First-principles data

CeCrP2N6 (C2/c) / hybrid DFT (HSE06) / calculated bandgap: 0.57 eV
Cs3Li2CuSeS2 (Pmmn) / DD-RSH-CAM with spin-orbit coupling / calculated bandgap: 3.50 eV
spinel cadmium aluminum oxide / DD-PBE0 / calculated bandgap: 5.63 eV
Te2SbAsCl2 (Cm) / DD-PBE0+SOC (remark: doubtful: the k-points may have missed a band edge, or a crossing of bands) / calculated bandgap: 0.97 eV
1T-zirconium(IV) sulfide, r2SCAN+rVV10 optimized structure / LC-ωPBE / calculated bandgap: 6.33 eV [measured: band gap 1.68 eV (1T octahedral layered)]
ordered SnS1.5Se0.5 (P3m1), (0001) biaxial strain, ε = +2% / HSE06@PBE / calculated bandgap: 1.52 eV
OsCl4 (osmium(IV) chloride) (Cmmm), (001) biaxial strain, ε = -1% / evGW@r2SCAN / calculated bandgap: 2.92 eV
Ag2Al2Se3Te (C2) / DFT (r2SCAN) / calculated bandgap: 1.69 eV
Na2Ba3(CN2)4 (P21/c) / hybrid DFT (HSE06) / calculated bandgap: 4.56 eV
NH4CaBr3 (P2_1) / hybrid DFT (HSE06) / calculated bandgap: 5.66 eV
Sr2Au6InAl (C2/m) / DFT (r2SCAN) / calculated bandgap: 0.00 eV
Eu3Sb5O12 (I-43m) / hybrid DFT (HSE06) / calculated bandgap: 2.28 eV
WMoSe2Te2 (Cm), two-dimensional (2D) nanosheet, thickness of 2 layers / MS2 / calculated bandgap: 1.13 eV
Rb2TcBrCl5 (I4mm) / r2SCAN+rVV10 / calculated bandgap: 1.99 eV
C9H9BrO (P21/c) / hybrid DFT (HSE06) / calculated bandgap: 4.99 eV
ordered Hg0.5Cd0.5S (R3m) / hybrid DFT (HSE06) / calculated bandgap: 1.12 eV
Sn2BiNbO6 (R3) / hybrid DFT (HSE06) / calculated bandgap: 2.61 eV
Ba8Bi4O17 (P1) / DFT (r2SCAN) / calculated bandgap: 1.18 eV
ZnWN2 (P6_3mc) / SOGGA / calculated bandgap: 0.00 eV
Cu0.367Ag0.633AlO2 (R-3m), statistically disordered mixed crystal / hybrid DFT (HSE06) / calculated bandgap: 2.92 eV
Sc2O2Se (P-3m1) / DFT (r2SCAN) / calculated bandgap: 1.42 eV
AlOCl (aluminum oxide chloride) (Pmmn) / DD-RSH-CAM / calculated bandgap: 9.34 eV
K2LaBiO4 (P2/m) / hybrid DFT (HSE06) / calculated bandgap: 2.89 eV
HgAlN3O6 (R3) / DFT (r2SCAN) / calculated bandgap: 2.83 eV